Calculated properties

compound; symmetry; system; functional; remark; result; lab value
CuAl₂O₄ spinel; -; +1% uniaxial strain along [111]; MACE-MPA-0 (machine-learned potential); -; "strain energy per atom 0.731 meV per atom; σ_uniaxial (tensile > 0) 2.412 GPa"; -
Mo4As3; C2/m; -; DFT-r2SCAN; -; volume 15.9 Å³/atom; -
34.6Al₂O₃–52.9HfO₂–12.5La₂O₃ glass (mol%); -; -; r²SCAN+rVV10; "a learned potential made the glass; this method failed its lab check; its conductivities tend to be low"; AF thermal conductivity at 600 K 0.971 W/mK; -
Hg₃AsS₄Cl; P6₃mc; -; LAK; -; volume 26.4 Å³/atom; -
wurtzite AlAs; -; at 300 K; DFT-r2SCAN; -; "50% quantile of the κL-weighted phonon frequency distribution for a 100 nm grain size 104 cm-1; 90% quantile of the κL-weighted phonon frequency distribution for a 100 nm grain size 168 cm-1"; -
Na₃Np₃GeS₈; R3̄m; -; DFT-r2SCAN; -; "energy above the convex hull 70 meV per atom; atomization energy per atom 4.51 eV per atom; density 5.03 g/cm³; formation energy E_f calculated with spin–orbit coupling (SOC) -1.572 eV per atom"; -
Er₅Ir₄Si₁₀; P4/mbm; -; DFT-r2SCAN; -; "mean net atomic charge of Er from Bader analysis 1.63 e; mean net atomic charge of Ir from Bader analysis -2.13 e; mean net atomic charge of Si from Bader analysis 0.04 e"; -
Au₄GaBi₂Sb; P2/m; -; DFT-r2SCAN; -; "optical dielectric constant (real part, 633 nm) -27; optical dielectric constant (imaginary part, 633 nm) 22"; -
PbCuOSe; P4/nmm; -; r²SCAN, from the Fermi surface; -; mean plasma frequency 2.93 eV; -
CuGeAsS; R3m; -; r²SCAN+SOC; The undoped crystal's own electrons and holes change the coefficient by 10 μV/K or more up to 10²⁰ per cm³ at 300 K, up to 10²⁰ at 600 K and up to 10²¹ at 900 K, and the second set's often at heavier doping and lower temperature too. Those values, of which some even have their sign reversed, hang on the overlap, and on giving electrons and holes the same relaxation time. r2SCAN can close a real gap. HSE06 gives these bands a gap of 0.40 eV; "undoped electrical conductivity over relaxation time at room temperature 4.7 ×10¹⁸ per Ω m s; undoped electrical conductivity over relaxation time at 600 K 10 ×10¹⁸ per Ω m s; undoped electrical conductivity over relaxation time at 900 K 18 ×10¹⁸ per Ω m s"; -
NbAg₃; Fm3̄m; -; DFT-PBEsol; -; volume 16.8 Å³/atom; -
marcasite-type RuSb₂; -; -; MS2; -; calculated E_gap 0.13 eV; band gap 0.29 eV (marcasite, single crystal, electrical resistivity)
Li5AlCl8; Cmmm; -; DFT-r2SCAN; -; "density 2.16 g/cm³; energy above the convex hull of competing phases 8 meV per atom; atomization energy per atom 3.56 eV per atom"; -
LaCo₂Cu; R3̄m; -; DFT-r2SCAN; -; resistivity–mean free path product along the worst axis 20.3 ×10⁻¹⁶ Ω m²; -
CsTl₃Sn₄S₆; P2₁; -; r²SCAN+rVV10; -; bulk modulus K 19 GPa; -
Sc₂Rh₃Zn₂; C2/m; -; DFT-r2SCAN; -; stiffness coefficient c46 9.9 GPa; -
Dy₂OS₂; Pnma; O monovacancy (V_O); DD-RSH-CAM; "further charges may be stable; 4f levels left out"; "E(1+/2+) - E_VBM 2.30 eV; E_CBM - E(1+/2+) 1.29 eV; E(0/1+) - E_VBM 2.97 eV; E_CBM - E(0/1+) 0.62 eV"; -
Ca₃Rh₄In₄; I4̄3m; -; DFT-r2SCAN; -; "calcium electric field gradient (Vzz) -4.34 ×10²¹ V/m²; electric field gradient asymmetry η at the calcium nucleus 0.00; abs(CQ) for Ca 4.28 MHz; highest Ca NQR frequency 0.917 MHz; rhodium electric field gradient (Vzz) -3.91 ×10²¹ V/m²; electric field gradient asymmetry η at the rhodium nucleus 0.00"; -
NdRh₂Al₁₀; Cmcm; -; DFT-r2SCAN; -; "minimum directional plasma frequency 2.43 eV; highest Drude plasma frequency along any direction 3.04 eV; ωp,a 2.65 eV; plasma frequency along the b axis 2.43 eV; plasma frequency along the c axis 3.04 eV; root-mean-square Fermi speed ⟨v_F²⟩^(1/2) 4.04 10⁵ m/s"; -
m-HfO₂; -; Cu–Mg complex (Cuᵢ–Mg_Hf); DFT-r2SCAN; -; "E(0/1+) - E_VBM 0.85 eV; E(1-/0) - E_VBM 2.41 eV; E(3-/1-) - E_VBM 4.47 eV"; -
Ca₂AlNbO₆; C2/m; -; HSE06+BSE; -; "exciton binding energy (lowest direct state) 1.021 eV; BSE refractive index at 589 nm 2.133"; -
Mg2OSe; Pmmn; holes; r²SCAN+SOC; -; "largest ratio of power factor to scattering time at room temperature 22 ×10¹⁰ W/(m K² s); largest ratio of power factor to scattering time at 600 K 38 ×10¹⁰ W/(m K² s); largest ratio of power factor to scattering time at 900 K 49 ×10¹⁰ W/(m K² s)"; -
amorphous Zr0.8Ta0.2O2.1 on 4H-SiC; -; -; dielectric-dependent PBE0; a learned potential made the glass; calculated insulator bandgap Eg 5.549 eV; -
C2/c Nb2O5(100) on Pm-3m LaAlO3(110); -; -; r²SCAN+rVV10 with HSE06 band edges; -; "VBO (Nb₂O₅ − LaAlO₃) -0.25 eV; CBO (Nb₂O₅ − LaAlO₃) -1.01 eV"; -
Li₄Co₃OF₁₁; P1; -; r²SCAN+U; -; local magnetic moment on O 0.20 Bohr magnetons; -
BaSe₂; C2/c; Ba monovacancy (V_Ba), in the growth that favours it most; r²SCAN+rVV10 with HSE06 band edges; further charges may be stable; formation energy (EF = Eg/2) 2.00 eV; -
CaPtSi₃; I4mm; -; DFT-r2SCAN; In frozen waves, with the same functional and other k-points, the mode nearest to the one at 259 cm⁻¹ lies at 270, so that frequency is doubtful; "dω/dP of the highest-frequency phonon 6.2 cm-1/GPa; γi of the highest-frequency mode 1.72; lowest mode gamma of vibrations at 50 cm-1 or higher 0.7; B0 111 GPa"; -
HfSiO₄; I4₁/amd; H–N complex (Hᵢ–N_O); DFT-HSE06; N_O–H_i(-2) is lower with its parts further apart; net magnetic moment of the defect with charge -2 0 Bohr magnetons; -
Nd₃S₄; I4̄3d; -; DFT-r2SCAN; -; "dω/dP of the highest-frequency phonon 4.7 cm-1/GPa; γi of the highest-frequency mode 1.37; lowest mode gamma of vibrations at 50 cm-1 or higher 0.9; B0 84 GPa"; -
WMoO₆; Amm2; O monovacancy (V_O), site 4e at 0.5 0.24 0.34; DFT-HSE06; further charges may be stable; "E(1+/2+) - E_VBM 2.19 eV; E_CBM - E(1+/2+) 0.53 eV"; -
TbV4Fe8; I4/mmm; -; DFT-r2SCAN; -; "5d-projected local density of states at the Fermi level per eV per terbium atom 0.43; 3d-projected local density of states at the Fermi level per eV per vanadium atom 0.71; 3d-projected local density of states at the Fermi level per eV per iron atom 0.30"; -
(100) MgAg₂SiTe₄ surface; I4̄2m; 15.7 Å film; DFT-HSE06; -; "mean nearest-neighbour distance 2.599 Å; extent of the slab's atomic coordinates along the surface normal 15.98 Å; minimum nearest-neighbour distance 2.452 Å"; -